First-principles data

Crystal	Space group	Case	Functional	Remark	Result	experimental value
HfNbN	P4/nmm	-	DFT-HSE06	-	volume per atom 14.0 Å³/atom	-
La2NiPuO8	P-1	-	r2SCAN+U	-	energy above the ground-state hull 130 meV atom⁻¹; density ρ 6.92 g/cm³; formation energy per atom including spin-orbit coupling -2.731 eV atom⁻¹	-
WRh₆Sb	P4/mmm	-	DFT-r2SCAN	-	bulk modulus B0 255 GPa	-
Sr₂NiIr₃Sn₄	P4̄m2	-	DFT-r2SCAN	-	N(EF) 0.68 per eV per atom	-
C₁₄H₈Mn₂MoN₁₂	P1̄	-	r2SCAN+rVV10	-	band gap pressure coefficient -180 meV/GPa; calculated hydrostatic deformation potential of the gap (dE_g/dlnV) 3.52 eV; calculated derivative of the smallest direct gap with respect to ln V 3.52 eV; slope of ln(magnetic moment) vs. ln(volume) -0.01; bulk modulus of elasticity 19.6 GPa	-
GdBiO₃	R3̄	Mössbauer hyperfine parameters of 155Gd	DFT-r2SCAN	-	isomer shift δ at the Gd site referred to a source embedded in SmPd₃ 0.49 mm/s; Mössbauer quadrupole coupling of gadolinium 3.07 mm/s; Vzz at the Gd nucleus 6.98 ×10²¹ V/m²; electric field gradient asymmetry η at the gadolinium nucleus 0.00	-
Na₃PtPu₃S₈	R3̄m	-	DFT-r2SCAN	-	on-site magnetic moment m_Pt 0.09 Bohr magnetons; on-site magnetic moment m_Pu 4.70 Bohr magnetons	-
FrRb₂Au₃	P4/mmm	-	DFT-r2SCAN	-	conduction-band effective mass 0.25 mₑ	-
BaCe₂MnN₄	Cmcm	-	DFT-r2SCAN	-	valence-band separation Ev1 − Ev2 within the VBM spin channel 0.00 eV	-
Sc₂TiZnC	P4/mmm	-	DFT-r2SCAN	-	ρλ product along the least favorable axis 76.9 ×10⁻¹⁶ Ω m²	-
R-3m LiCoO2(0001) on I-42d CuGaSe2(103)	-	-	r2SCAN+rVV10 with HSE06 band edges	-	valence-band edge of LiCoO₂ above that of CuGaSe₂ -1.26 eV; conduction-band edge of LiCoO₂ above that of CuGaSe₂ 1.63 eV	-
Rb₂TiWN₄	I4̄	biaxially strained by +1% in the (001) plane	HISS+SOC	-	conduction-band effective mass 0.57 mₑ	-
CaGeN₂(001)/Si(100) junction	-	-	r2SCAN+rVV10	-	minimum interfacial distance 1.71 Å	-
Sr₆TeSe₃S₂	C2/m	for T = 300 K	r2SCAN+rVV10	-	lattice thermal conductivity along the a axis within a single 100 nm grain 2.7 W/(m K); intragrain lattice thermal conductivity along b for a grain size of 100 nm 3.6 W/(m K); lattice thermal conductivity along the c axis within a single 100 nm grain 3.2 W/(m K)	-
Ca₂TiO₄	Fddd	mobile electrons	r2SCAN with spin–orbit coupling	-	thermopower at room temperature for a doping level of 1e+18 cm⁻³ -446 uV/K; thermopower at room temperature for a doping level of 1e+19 cm⁻³ -253 uV/K; thermopower at room temperature for a doping level of 1e+20 cm⁻³ -93 uV/K; thermopower at room temperature for a doping level of 1e+21 cm⁻³ -24 uV/K	-
Li₂SrHfF₈	I4̄	-	DFT-r2SCAN	-	me* (∥ ab) 23 mₑ	-
Sc₆Sb₅Te	C2/m	-	r2SCAN+rVV10	-	CIE 1976 lightness 71; redness (a*) 0.00; CIE b* 0.00; CIELAB chroma C* 0.00	-
Hg₂CdS₃	Cc	Cd hopping between interstitial positions, ion charge: 2, path: the easiest	r2SCAN+rVV10 on a learned potential's paths	-	migration energy 0.34 eV	-
C₁₂H₈Ag₂N₈O₆	C2/c	-	DFT-HSE06	-	calculated band-gap energy 2.41 eV	-
Cu2HfI6	P21/c	(100) surface	r2SCAN+rVV10	-	surface ionization potential (IP) 5.63 eV	-
HfVFe₄	F4̄3m	-	DFT-r2SCAN	-	imaginary dielectric function ε2 (interband only) at 0.5 eV 53; imaginary dielectric function ε2 (interband only) at 0.75 eV 51; imaginary dielectric function ε2 (interband only) at 1 eV 32; imaginary dielectric function ε2 (interband only) at 1.25 eV 36; imaginary dielectric function ε2 (interband only) at 1.5 eV 44; imaginary dielectric function ε2 (interband only) at 2 eV 30	-
Ca₆Sn₂Ge	P6̄2m	-	DFT-r2SCAN	-	Ca root mean square displacement (1D RMSD) at 0 K 0.057 Å; Sn root mean square displacement (1D RMSD) at 0 K 0.043 Å; Ge root mean square displacement (1D RMSD) at 0 K 0.048 Å	-
In2TiF6	C2/m	-	r2SCAN+U+rVV10 shifted to the HSE06 gap	-	calculated excess of the optical onset over the energy gap 0.28 eV; E_onset (direct absorption, α = 10/μm) 2.61 eV; direct-transition absorption coefficient α(589 nm) 0.00 per μm; ideal solar cell efficiency η (thickness L = 0.5 μm, direct absorption) 12.5 %	-
RuGe	C2/m	-2% uniaxial strain along [001]	DFT-PBEsol	-	unit-cell parameter a 11.71 Å; b 3.882 Å; cell parameter along the c axis 5.436 Å; density ρ 9.599 g/cm³; mean distance to the closest neighbouring atom 2.510 Å; shortest Ru nearest-neighbour distance 2.484 Å	-
Ag₃Te₂	Ibam	-	DFT-r2SCAN	-	λ at the reflectance dip 680 nm; reflectance at the dip 17 %	-
Nb(110)/LiYF₄(112) (scheelite structure) interface	-	-	r2SCAN+rVV10	this method failed a lab check: a work of adhesion's change between two substrates	interface separation energy 0.81 J/m²; adhesion energy Wad (capped at twice the metal's surface energy) 0.81 J/m²; equilibrium wetting angle θeq 132 degrees	-
CaLa₅Se₈	I4̄	-	DFT-r2SCAN	-	modulus of rigidity 29 GPa; Young's modulus E 75 GPa	-
CsLiMo₃O₁₀	Pnma	-	DFT-HSE06	-	calculated direct band gap 4.39 eV; calculated electronic band gap Eg with SOC included 4.15 eV	-
Nb₂V₂Mo₃	C2/m	-	DFT-r2SCAN	-	width of the hyperbolic region 0.00 eV; average interband contribution to Im(ε) in the 800–2500 nm range 59	-
Cu₂MgSnS₄	P4̄2m	-	phonons at Γ and the response to a field (r2SCAN)	-	static dielectric constant used in AMSET 10.7; effective energy of the polar optical phonons 39 meV	-
tungstenite (WS₂)	P6₃/mmc	biaxially strained by +0.75% in the (0001) plane	rev-vdW-DF2	-	volume per atom 18.2 Å³/atom	unstrained WS2 (P63/mmc): volume 17.68 Å³/atom (diffraction)
WMo2Se4Te2	P3m1	+2.4% uniaxial strain along [11-20]	rev-vdW-DF2	-	volume per atom 23.1 Å³/atom	-